First-principles data

Y2AuSn (No. 38) by DFT-r2SCAN -> mean net atomic charge of Y from Bader analysis 1.71 e, mean net atomic charge of Au from Bader analysis -1.88 e, mean net atomic charge of Sn from Bader analysis -1.54 e
CaLa2B10O19 (No. 5), temperature: 600 K by DFT-r2SCAN -> lattice thermal conductivity κL in the a direction 3.2 W/mK, lattice thermal conductivity along [010] 2.8 W/mK, lattice thermal conductivity along [001] 2.3 W/mK
SrZnInAl2 (No. 44) by DFT-HSE06 -> lowest optical-branch frequency at the BZ center (negative for an imaginary mode) 86.70 cm-1
TlIO4 (No. 88) by DFT-r2SCAN -> mean Tl on-site force constant 30 N/m, mean I on-site force constant 943 N/m, mean O on-site force constant 215 N/m
cubic Xe(100) covered by tetragonal BAsO4(100) by r2SCAN+rVV10 with HSE06 band edges -> valence band discontinuity ΔEv (positive if higher in BAsO4) -3.12 eV, conduction band discontinuity ΔEc (positive if higher in BAsO4) -3.35 eV
Zn2GeSiP4 (No. 82) by DFT-r2SCAN -> elastic tensor component C16 0.6 GPa
BaAl2O4 (No. 40), temperature: 300 K by DFT-r2SCAN -> lattice thermal conductivity along the b axis within a single 100 nm grain 1.5 W/mK
BaRh2Sn2 (No. 129) by DFT-r2SCAN -> Ba 5p orbital occupancy per atom 6.0, barycentre of the filled part of the Ba 5p band referenced to the Fermi energy -13.35 eV, Rh 4d orbital occupancy per atom 8.6, barycentre of the filled part of the Rh 4d band referenced to the Fermi energy -2.27 eV, Sn 5s orbital occupancy per atom 1.5, barycentre of the filled part of the Sn 5s band referenced to the Fermi energy -7.64 eV
CuNi2Fe3(PO4)6 (No. 146) by r2SCAN+U -> ρλ product along the least favorable axis 168 ×10⁻¹⁶ Ω m², current spin polarization 32 %
Ba7B4S13 (No. 15) by r2SCAN+rVV10 -> modulus of rigidity (G) 21 GPa, Young's modulus (Y) 54 GPa
BaNiIn4 (Cmcm) by DFT-r2SCAN -> width of the hyperbolic frequency range 0.00 eV, average interband ε₂ between 800 and 2500 nm 48
Cs2SF6 (No. 164) by DFT-r2SCAN -> effective mass of conduction electrons within the a–b plane 1.3 m0, electron effective mass along the c axis 3.4 m0
YTi3Bi4 (Fmmm) by DFT-r2SCAN -> DOS(EF) 0.37 per eV per atom
corundum-type V2O3 (No. 167), +2% uniaxial deformation along [11-20] by DFT-PBEsol -> calculated bandgap 0.0 eV; vs expt.: unstrained V2O3 (monoclinic, antiferromagnetic insulator, C2/c): band gap = 0.75 eV (single crystal, optical conductivity)
Mn5Ga6(100) slab (No. 12) by RPBE -> RPBE adsorption energy of H -0.19 eV, adsorption energy of OH calculated with the RPBE functional -0.08 eV, RPBE-calculated ΔE_ads(H) − ΔE_ads(OH) -0.11 eV
Sc2HfZrAs4 (No. 10) by DFT-r2SCAN -> spectral reflectance R(λ) at 450 nm 40 %, spectral reflectance R(λ) at 550 nm 37 %, spectral reflectance R(λ) at 633 nm 34 %, spectral reflectance R(λ) at 650 nm 34 %
YZrIr2Al (No. 119), +2.4% uniaxial deformation along [001] by DFT (LDA) -> density of states N(E) averaged over approximately EF ± 0.2 eV 0.688 states/eV per atom, uniaxial stress (tension positive) 3.654 GPa
CaB4S7 (No. 31), temperature: 300 K by DFT-r2SCAN -> median group velocity vg of the heat carriers in the direction of maximum thermal conductivity 2.2 km s⁻¹, median τph (heat carriers, highest-κ direction) 2.7 ps
Cu8Mg3O16 (P-4) by DFT-r2SCAN -> modulus of rigidity (G) 38 GPa, Young's modulus (Y) 102 GPa
Sr4Rh3Zn (Pmm2) by DFT-r2SCAN -> Vzz(Zn) -7.44 ×10²¹ V/m², electric field gradient asymmetry η at the zinc nucleus 0.45, magnitude of e²qQ/h at the Zn site 21.9 MHz, highest Zn NQR frequency 6.35 MHz
CoSn3 (No. 64) by DFT-r2SCAN -> heat of formation 0.1 eV/atom
Ba2InO3F (P4/nmm), F on O's site, site 2c at 0.25 0.25 0.92, in the growth that favours it most by r2SCAN with HSE06 band edges (remark: further charges may be stable) -> defect formation energy ΔHD,q (q = +1, EF = EV) -1.71 eV, defect formation energy ΔHD,q (q = -1, EF = EV) 4.61 eV
KGa2UCl8 (No. 10) by r2SCAN+rVV10 -> DOS effective mass md* of the conduction band 21 m0, effective density of states for electrons at T = 300 K 2.5e+21 per cm³, separation between the lowest conduction band and the next one of the same spin 0.00 eV, hole mass 4.6 m0, effective mass of holes within the layers 4.2 m0, mh* (DOS) 4.9 m0
K3NbSe4 (Pnma), W on Nb's site, in the growth that favours it most by r2SCAN+rVV10 with HSE06 band edges -> defect formation energy ΔHD,q (q = +1, EF = EV) -1.64 eV, defect formation energy ΔHD,q (q = 0, EF = EV) 0.01 eV, defect formation energy ΔHD,q (q = -1, EF = EV) 2.42 eV
Al2BiSb (No. 122), temperature: 300 K by r2SCAN+rVV10 -> cubic-to-harmonic force ratio in percent at classical thermal displacements 18, 4ph percentage of the scattering rate of heat-carrying modes 15, coherence contribution to lattice thermal conductivity in percent 1
amorphous Y2O3-doped SiO2 (8.1 mol% Y2O3) by DFT-r2SCAN (remark: a learned potential made the glass) -> calculated band gap (tail states included) 5.068 eV
Mg15NiO16 (No. 123) by r2SCAN+U (remark: without scattering by spins) -> lattice thermal conductivity along the a axis at 300 K from the Boltzmann transport equation with r2SCAN+U 36.39 W/mK, κ_lat,b (300 K, BTE, r²SCAN+U) 36.39 W/mK, c-axis lattice thermal conductivity at 300 K from the Boltzmann transport equation with r2SCAN+U 39.81 W/mK, lattice thermal conductivity along the most conductive direction at 300 K (BTE, r2SCAN+U) 39.81 W/mK, directionally averaged isotopically pure lattice thermal conductivity κ_lat at 300 K from the Boltzmann transport equation with r²SCAN+U 39.74 W/mK
Mg14FeVO16 (No. 47) by r2SCAN+U -> Vzz(Fe) 18.1 ×10²¹ V/m², electric field gradient asymmetry η at the iron nucleus 0.17, Vzz(V) -0.69 ×10²¹ V/m², electric field gradient asymmetry η at the vanadium nucleus 0.08, magnitude of e²qQ/h at the V site 0.862 MHz, highest V NQR frequency 0.185 MHz
Ba2Pd6SiAs (No. 166) by DFT-r2SCAN -> bulk elastic modulus 94 GPa
MnPd7P2(001) slab (No. 139) by DFT-r2SCAN -> specific surface energy 1.2 J/m^2
Pt8Al2Ge (No. 12) by DFT-r2SCAN -> width of the hyperbolic frequency range 0.00 eV, average interband ε₂ between 800 and 2500 nm 46
Rb2GeP2 (No. 72) by r2SCAN+rVV10 -> electron effective mass along the c axis 0.49 m0, electron effective mass along the a axis 1.8 m0, electron effective mass along b 6.2 m0